Task: estimate the PBEsol result for 3R-CuInO2 (at 3 GPa).
Answer: lowest zone-center optical phonon frequency (negative if imaginary) 124.3 cm^-1, average linear thermal expansion coefficient at 300 K 3.117 ×10⁻⁶ K⁻¹, average Grüneisen parameter at 300 K 0.528, isobaric heat capacity at 300 K 79.92 J/(mol K) and S at 298.15 K 95.84 J/(mol K)

Q: What does PET-OMAD-S (machine-learned potential) give for trigonal ordered In0.5Ga0.5N [P3m1]?
A: The lowest zone-center optical phonon frequency (negative if imaginary) is 100.5 cm^-1, the average linear thermal expansion coefficient at 300 K is 4.264 ×10⁻⁶ K⁻¹, the basal-plane linear expansion coefficient α_⊥ at 300 K is 5.370 ×10⁻⁶ K⁻¹, the linear thermal expansion coefficient parallel to the c axis at 300 K is 2.052 ×10⁻⁶ K⁻¹, the average Grüneisen parameter at 300 K is 0.814 and the isobaric heat capacity at 300 K is 38.10 J/(mol K).

Q: What does PBEsol give for rhombohedral ZrTaC2 [R-3m]?
A: The lowest zone-center optical phonon frequency (negative if imaginary) is 152.3 cm^-1, the average linear thermal expansion coefficient at 300 K is 5.227 ×10⁻⁶ K⁻¹, the basal-plane linear expansion coefficient α_⊥ at 300 K is 5.205 ×10⁻⁶ K⁻¹, the linear thermal expansion coefficient parallel to the c axis at 300 K is 5.272 ×10⁻⁶ K⁻¹, the average Grüneisen parameter at 300 K is 1.723 and the isobaric heat capacity at 300 K is 75.16 J/(mol K).

Q: What does PET-OMAD-S (machine-learned potential) give for marcasite FeS2 [Pnnm]?
A: The lowest zone-center optical phonon frequency (negative if imaginary) is 199.0 cm^-1, the average linear thermal expansion coefficient at 300 K is 7.505 ×10⁻⁶ K⁻¹, the average Grüneisen parameter at 300 K is 1.403, the isobaric heat capacity at 300 K is 61.83 J/(mol K) and the S at 298.15 K is 52.86 J/(mol K).
In experiments on FeS2 (Pnnm), the heat capacity is 62 J/(mol K) (marcasite) and the standard entropy is 53.9 J/(mol K) (marcasite, 298.15 K). In experiments on FeS2 (Pa-3), the linear thermal expansion coefficient is 9.25 10⁻⁶/K (283 to 338 K, precision X-ray powder diffraction) and the Grüneisen parameter is 1.47 (298 K, from measured expansion, compressibility, heat capacity).

Q: What does PBEsol give for InGa2AlP4 [P-4m2]?
A: The lowest zone-center optical phonon frequency (negative if imaginary) is 69.40 cm^-1, the average linear thermal expansion coefficient at 300 K is 4.448 ×10⁻⁶ K⁻¹, the average Grüneisen parameter at 300 K is 0.631, the isobaric heat capacity at 300 K is 174.56 J/(mol K) and the S at 298.15 K is 212.80 J/(mol K).

Q: What does PET-OMAD-S (machine-learned potential) give for α-Mg3Bi2?
A: The lowest zone-center optical phonon frequency (negative if imaginary) is 55.29 cm^-1, the average linear thermal expansion coefficient at 300 K is 16.10 ×10⁻⁶ K⁻¹, the basal-plane linear expansion coefficient α_⊥ at 300 K is 6.271 ×10⁻⁶ K⁻¹, the linear thermal expansion coefficient parallel to the c axis at 300 K is 35.75 ×10⁻⁶ K⁻¹, the average Grüneisen parameter at 300 K is 1.298 and the isobaric heat capacity at 300 K is 122.00 J/(mol K).

Q: What does PBEsol give for cubic Li2AgPb [F-43m]?
A: The lowest zone-center optical phonon frequency (negative if imaginary) is 111.2 cm^-1, the average linear thermal expansion coefficient at 300 K is 23.45 ×10⁻⁶ K⁻¹, the average Grüneisen parameter at 300 K is 1.576, the isobaric heat capacity at 300 K is 96.32 J/(mol K) and the S at 298.15 K is 147.00 J/(mol K).

Task: estimate the PBEsol result for tetragonal Ta3HfC4 [P4/mmm].
Answer: lowest zone-center optical phonon frequency (negative if imaginary) 114.3 cm^-1, average linear thermal expansion coefficient at 300 K 5.330 ×10⁻⁶ K⁻¹, basal-plane linear expansion coefficient α_⊥ at 300 K 5.823 ×10⁻⁶ K⁻¹, linear thermal expansion coefficient parallel to the c axis at 300 K 4.346 ×10⁻⁶ K⁻¹, average Grüneisen parameter at 300 K 1.874 and isobaric heat capacity at 300 K 150.16 J/(mol K)